Table 5. Electron affinity of some elements
Element	EA (eV)
platinum	2.13
sodium	0.55
titanium	0.076
oxygen	1.46
cadmium	unbound
silicon	1.39
hafnium	0.18
europium	0.12
tungsten	0.82